dimorphite (As4S3)
functional: r2SCAN+D4
volume: 26.5 Å³ per atom
expt.: volume 26.28 Å³/atom (diffraction)

La2FePtO6 in #12
functional: HSE06
theoretical least direct gap: 1.33 eV